Calculated properties

r²SCAN+rVV10 gives Ca2ZnN2(001) on BaSnO3(100) a work of separation (WoS) of 1.85 J/m2, a minimum atom–atom distance between film and substrate of 2.12 Å and a potential step due to the interface dipole of -1.65 eV.

r²SCAN+rVV10 gives LiMgInBr6 (P-31c, trigonal) a volume per atom of 27 Å^3/atom.

LDA gives AgCuAl6 (Cmmm) a near-Fermi-level density of states (DOS, window half-width ≈ 0.2 eV) of 0.300 states/eV per atom.

r2SCAN predicts that AgMnAtO6 (P312, trigonal) has a net spin moment of 0.3 Bohr magnetons per atom.

r2SCAN predicts that the (010) surface of Cu2CdGeS3Te (Cm) (7.9 Å film) has a surface energy σ of 0.5 J/m2.

r2SCAN predicts that ErCuPb (P63mc) has an elastic modulus c11 of 154 GPa, an elastic modulus c12 of 63.5 GPa, an elastic modulus c13 of 41.2 GPa, an elastic modulus c33 of 127 GPa and an elastic modulus c44 of 62.2 GPa.

r²SCAN+rVV10 predicts that In7As5S3 (P3m1, trigonal) has a bulk modulus B of 44 GPa.

r2SCAN predicts that Yb2IrIn8 (P4/mmm, tetragonal) has a lattice vibrational free energy at 50 K of 17 meV atom⁻¹, a lattice vibrational free energy at 100 K of 10 meV atom⁻¹, a lattice vibrational free energy at 200 K of -19 meV atom⁻¹, a lattice vibrational free energy at 298 K of -61 meV atom⁻¹, a lattice vibrational free energy at 600 K of -232 meV atom⁻¹ and a lattice vibrational free energy at 1000 K of -518 meV atom⁻¹.

r2SCAN predicts that disodium trititanate (P21/m, monoclinic) (300 K) has a phonon frequency at which cumulative κ_lat reaches 50% of the total of 88 cm^-1 and a phonon frequency at which cumulative κ_lat reaches 90% of the total of 478 cm^-1.

r²SCAN+rVV10 predicts that SiO2-Y2O3-Al2O3 glass (molar ratio 64.9:24.3:10.8) (remark: a learned potential made the glass; this method failed its lab check; its conductivities tend to be low) has an Allen-Feldman thermal conductivity at 600 K of 0.944 W/(m K).

strained cells' levels (r²SCAN, without spin-orbit coupling) gives 1T-stannic sulfide a hole deformation potential of 3.3 eV.

r²SCAN+U gives a Ba2CrO4(100) slab (Pnma, orthorhombic) (terminated by Ba over 3 O, Cr and BaO) an outward shift δz of outer Ba atoms with respect to mid-slab of -0.09 Å.

r²SCAN0 gives beta-FeB (Pnma) a bulk modulus B of 174 GPa. In the lab, FeB (Pnma) shows a bulk modulus of 248 GPa (powder, X-ray diffraction in a diamond anvil cell to 24 GPa).

r2SCAN predicts that α-quartz germanium(IV) oxide has an E_form of -1.8 eV atom⁻¹. Experimentally, GeO2 (P3121) has a formation enthalpy of -550 kJ/mol, or -1.9 eV/atom (298 K, thermochemical tables).

r2SCAN gives Sc6RhCu5 (Cmmm, orthorhombic) a volume per atom of 17 Å^3/atom.

v2-sregTM gives Ba2CoZnO2S2 (P3m1, trigonal) a conduction-band effective mass of 2.87 m_0.

r2SCAN predicts that Sc6MgAg5 (Immm, orthorhombic) has a bulk modulus B of 81 GPa.

PBEsol predicts that a CaCuBi(010) slab (Pnma, orthorhombic) (6.9 Å thick film) has a mean NN distance of 2.814 Å, a geometric slab thickness excluding atomic radii of 5.046 Å and a minimum nearest-neighbour distance of 2.693 Å.

r²SCAN+D3(BJ) predicts that C3H3ClN2O3 (P21/m, monoclinic) has a bulk modulus B of 11 GPa.

PET-MAD-S 1.6 (machine-learned potential) predicts that Na3LaAs2 (P-3m1, trigonal) has a volume per atom of 24 Å^3/atom.

rev-vdW-DF2 gives Y2IrSi (Amm2) an E_form of -0.9 eV atom⁻¹.

r2SCAN gives the (100) surface of Tb3NiSi2 (Pnma) (ending in Si over Tb) an outward shift δz of outer Si atoms with respect to mid-slab of -0.14 Å.

r²SCAN+rVV10 predicts that a neutral manganese-on-strontium antisite defect in SrCaMnO4 (I4mm, tetragonal) (28 atoms per supercell, pure elements as reference) has an energy of formation of 3.8 eV.

HISS predicts that a two-dimensional crystal of Sn3S4Se2 (R3, rhombohedral) (2-layer-thick film) (remark: doubtful) has a surface ionization potential of 7.0 eV.

HSE06 + SOC gives electron transport in rutile-type calcium dichloride a (S²σ/τ)_max at T = 600 K subject to abs(S) ≥ 100 μV/K of 22 ×10¹⁰ W/(m K² s).

LDA gives HfTiZnIn (P4mm, tetragonal) (ε_biax = -1.2% in the (001) plane) a near-Fermi-level density of states (DOS, window half-width ≈ 0.2 eV) of 0.867 states/eV per atom, an avg. Fermi velocity vF of 2.980 10⁵ m/s, an energy relative to the unstrained structure of 3.061 meV atom⁻¹ and a ⟨σ∥⟩ (tension positive) of -2.273 GPa.

r2SCAN predicts that Ca3In4O8 (I4/mmm, tetragonal) has a spectral width of the transparent region above the lowest plasmon frequency of 1.77 eV, a spectral width of the hyperbolic region of 0.00 eV, a chroma √(a*² + b*²) of 65, a CIE L* of 35, a colour coordinate a* of 63 and a b* component in CIE L*a*b* color space of 17.

r2SCAN predicts that Au2Ga2Se3S (C2, monoclinic) (300 K) has a median phonon mean free path for heat conduction of 32 nm, a κ-weighted median phonon speed of 1.5 km s⁻¹ and a median heat-carrier lifetime of 18 ps.

LDA predicts that caesium cyanide (Pmmn, orthorhombic) has a hole effective mass (harmonic mean over directions) of 1.713 m_0.

PBEsol+DMFT predicts that Zr3CoSi3 (C2/m, monoclinic) has a maximum long-time d-shell magnetic moment in the paramagnetic phase of 0.209 μB, a maximum instantaneous local moment of a d shell of 1.395 μB and a quasiparticle mass enhancement of 1.168.

r²SCAN+rVV10 gives a Pb2PdBr6(001) slab (P21/c, monoclinic) (terminated by Br over Br and Pb) an isotropic surface stress f (tensile positive) of 0.4 N/m.

r2SCAN predicts that Pd3Cu3In2 (Pmmm) has an EFG Vzz (In) of 3.15 ×10²¹ V/m², a (Vxx − Vyy)/Vzz at the In site of 0.81, a magnitude of the In quadrupole coupling constant of 58.9 MHz and a highest-frequency In NQR line of 9.27 MHz.